Computed values

formula	symmetry	case	measured	method	remark	result
MgHgS2	P-4m2	-1% uniaxial strain along [100]	-	PET-OMAD-S (machine-learned potential)	-	wavenumber of the lowest-lying optical phonon at the Brillouin zone centre (negative if imaginary) 51.78 cm^-1
Ba₂Bi₂O₂S₃	C2/m	-	-	r²SCAN+rVV10	-	energy above the convex hull 0.0 meV atom⁻¹; cohesive energy per atom 4.48 eV atom⁻¹; D_calc 6.20 g/cm^3; DFT+SOC formation energy -1.680 eV atom⁻¹
MgZnSn₂As₄	I-4	at T = 600 K	-	r²SCAN+rVV10	-	frequency at 50% cumulative lattice thermal conductivity 36 cm^-1; frequency at 90% cumulative lattice thermal conductivity 86 cm^-1
Mg₃Cr₄(PO₄)₆	P-1	-	-	r²SCAN+U	-	energy above the convex hull 0.0 meV atom⁻¹; D_calc 3.54 g/cm^3
Hf4FeCuP2	Pm	+1% uniaxial strain along [001]	-	BEEF-vdW	-	density of states within about 0.2 eV of the Fermi energy 0.625 states/eV per atom
Ca₃Ge₂P₄	P2₁/c	-	-	r²SCAN	-	electron Fröhlich coupling constant 0.720; binding energy of the electron polaron 27 meV; effective mass of the electron polaron 0.77 m0; valence-band Fröhlich constant 0.728; stabilisation energy of the hole polaron 27 meV; m* (hole polaron) 0.76 m0
NiPt₂B	Pnma	-	-	r²SCAN	-	density of states at the Fermi level 0.58 per eV per atom
(11-20)-oriented VFeSb surface	P6₃/mmc	4.3 Å thick film	-	r²SCAN	doubtful	density of states within about 0.2 eV of the Fermi energy 0.514 states/eV per atom; spin polarisation of the electronic states near the Fermi level -20.84 %; maximum atom-resolved spin moment 2.864 μ_B
YSI	Pmmn	-	-	BSE on r²SCAN	-	sulfur K-edge XANES linear dichroic signal 0.18 Mb; redshift of the first sulfur K-edge peak from the conduction band onset by the Bethe-Salpeter equation -1.6 eV
ZnP	Pbca	hole-type charge carriers	-	r²SCAN+SOC	The undoped crystal's own electrons and holes change the coefficient by 10 μV/K or more up to 10¹⁸ per cm³ at 900 K, and the second set's often at heavier doping and lower temperature too. Those values hang on the gap, and on giving electrons and holes the same relaxation time. r2SCAN usually makes a gap too narrow. HSE06 gives these bands a gap of 1.41 eV	Seebeck coefficient S at T = 300 K and doping concentration 1e+18 cm⁻³ 464 μV K⁻¹; Seebeck coefficient S at T = 300 K and doping concentration 1e+19 cm⁻³ 269 μV K⁻¹; Seebeck coefficient S at T = 300 K and doping concentration 1e+20 cm⁻³ 99 μV K⁻¹; Seebeck coefficient S at T = 300 K and doping concentration 1e+21 cm⁻³ 23 μV K⁻¹
MgSnO₃	P2₁/m	with the lattice vectors of MgGeO₃	-	r²SCAN+rVV10	-	calculated smallest direct gap 2.037 eV
BS	P-3m1	-	-	r²SCAN+rVV10	-	magnitude of CQ(S) 19.5 MHz; position of the highest-frequency peak in the sulfur NQR spectrum 9.75 MHz
ordered Mg₀.₈Cd₀.₂Te	I-4m2	-	-	r²SCAN	-	formation energy -0.96 eV atom⁻¹
GaTaO₄	Cmmm	+3% [100] uniaxial strain	-	PET-MAD-S 1.6 (machine-learned potential)	-	cell volume per atom 11.1 Å³/atom
Ba₂AgP	R3m	-	-	SOGGA11-X	-	calculated energy band gap 2.51 eV
RbGaSnTe₃	Cmcm	-	-	r²SCAN+rVV10	-	reflectance (λ = 450 nm) 36 %; reflectance (λ = 550 nm) 34 %; reflectance (λ = 633 nm) 35 %; reflectance (λ = 650 nm) 34 %
Ta₂NiSe₇	C2/m	-	-	r²SCAN+rVV10	-	interlayer slip barrier per unit area 4.64 meV/Å^2; sliding energy barrier (higher value if there are two interlayer gaps) 4.64 meV/Å^2
Y₂Cr₂O₇	I4₁/a	-	-	r²SCAN+U	-	C11 335 GPa; C12 157 GPa; C13 134 GPa; C33 358 GPa; C44 91.2 GPa; C66 117 GPa
Co2V2O7	P-1	-	-	r²SCAN+U	the magnetic order is undecided	magnetic moment per atom 0.27 μ_B/atom
Cm₆HfO₁₂	R-3	at T = 600 K	-	r²SCAN	-	frequency at 50% cumulative lattice thermal conductivity 41 cm^-1; frequency at 90% cumulative lattice thermal conductivity 108 cm^-1
FeAlTeO₆	P-31c	-	-	HSE	-	calculated energy band gap 3.51 eV
BaSc2(P2O7)2	P-1	at 600 K	-	r²SCAN	-	heat-carrier mean free path (median) 2.8 nm; κ-weighted median phonon speed 2.5 km/s; median lifetime of the phonons responsible for heat conduction 1.3 ps
Be2(BO3)(OH)·H2O	P1	-	Be2(BO3)(OH)(H2O) (berborite, 1T, P3): density = 2.05 g/cm³ (calculated from X-ray cell)	r²SCAN+rVV10	-	energy above the convex hull 0.0 meV atom⁻¹; cohesive energy per atom 5.37 eV atom⁻¹; D_calc 2.09 g/cm^3
Al (110) [Fm-3m] on a Sr₃As₄ (010) [Fdd2] substrate	-	-	-	r²SCAN+rVV10	-	shortest nearest-neighbour distance across the interface 2.46 Å; dipole-induced potential shift at the interface 1.20 eV
NiTi austenite	-	at a pressure of 4 GPa	-	r²SCAN	-	reflectivity R(λ = 589 nm) 30.11 %; absorption index k at 589 nm 1.180; index of refraction at 193 nm 0.723; absorption index k at 193 nm 2.135
Ca5B4SeO14	P4/mnc	-	-	r²SCAN	-	formation energy -2.67 eV atom⁻¹
AcScTeO₆	P312	+1% [0001] uniaxial strain	-	GGA-PBEsol	without LO-TO splitting	highest-frequency Γ mode without LO–TO splitting 676 cm^-1
TlRbLa2O4	P-6m2	-	-	optB88-vdW	-	stiffness matrix element C33 104.2 GPa; stiffness matrix element C44 18.17 GPa; νH 0.316; polycrystalline P-wave velocity 4.135 km/s; polycrystalline transverse sound velocity 2.145 km/s; Debye temperature derived from elastic moduli 264.9 K
Cd2GeSe4	I-42m	-	-	r²SCAN	-	maximum directional lattice thermal conductivity at 300 K from the Boltzmann transport equation with r2SCAN 3.69 W m-1 K-1
Y₈GaGe₃Te₄	R-3m	-	-	r²SCAN+rVV10	-	m(Ga) 0.08 μ_B
Ca3Ti2O7	I4/mmm	(001) surface, ending in CaO over TiO2 and, on the other side, ending in TiO2 over Ca	-	r²SCAN	-	average surface energy 1.09 J m⁻²; E − E_VBM of occupied surface states 0.32 eV; offset of the empty surface band minimum below the bulk CBM 0.14 eV; mean surface stress (fxx + fyy)/2 (tension positive) 1.6 N/m
β-V2O5	P21/m	-	V2O5 (Pmmn): smallest direct gap = 2.3 eV (powder, diffuse reflectance)	DD-r²SCANH	-	calculated smallest direct gap 3.479 eV